First-principles data

1. Pd2CsS3 in R-3m: r2SCAN+rVV10 density 4.93 g/cm³, energy above competing phases 6 meV/atom, cohesive energy 3.90 eV/atom
2. Ir3Fe2 in R-3m: r2SCAN shear modulus 140 GPa, Young's modulus 359 GPa
3. CsCl-type IrLu: BLYP volume 19.8 Å³ per atom; vs measured: volume = 18.50 Å³/atom (diffraction)
4. Mo2CoS4 in C2/c: r2SCAN volume 16.1 Å³ per atom; vs measured: Mo2CoS4 (Cc): volume = 15.78 Å³/atom (diffraction)
5. OsNaH2Br8 in C2/m: r2SCAN+rVV10 mean spins with what they induce (Os) 3 μB
6. K3F2Cl in P-3m1: PET-MAD-S 1.6 (machine-learned potential) bulk modulus 28 GPa
7. MgNi4O8 in R-3m: r2SCAN+U field gradient Vzz (Mg) 0.72 ×10²¹ V/m², field gradient's asymmetry (Mg) 0.00, quadrupole coupling size (Mg) 3.49 MHz, highest NQR line (Mg) 1.05 MHz
8. C20H12Cd3N2O12 in P-1: r2SCAN + spin-orbit coupling valence spin splitting 0.00 meV, valence spin splitting coefficient α 0.00 eV Å, conduction spin splitting 0.00 meV, conduction spin splitting coefficient α 0.00 eV Å
9. Li2SiO3 in Cmc21: HSE06 theoretical band gap 7.17 eV
10. AlCo4Hf in F-43m: r2SCAN magnetic moment 0.87 μB per atom
11. Li4Np3VSe8 in R-3m: r2SCAN states at the Fermi level per eV per atom of its element (Np 6d) 0.062, states at the Fermi level per eV per atom of its element (Np 5f) 0.62, states at the Fermi level per eV per atom of its element (V 3d) 0.50, states at the Fermi level per eV per atom of its element (Se 4p) 0.078
12. Sn4AuPd3Y2 in P-4m2: r2SCAN width of hyperbolic range 0.00 eV, mean interband ε2 from 800 to 2500 nm 24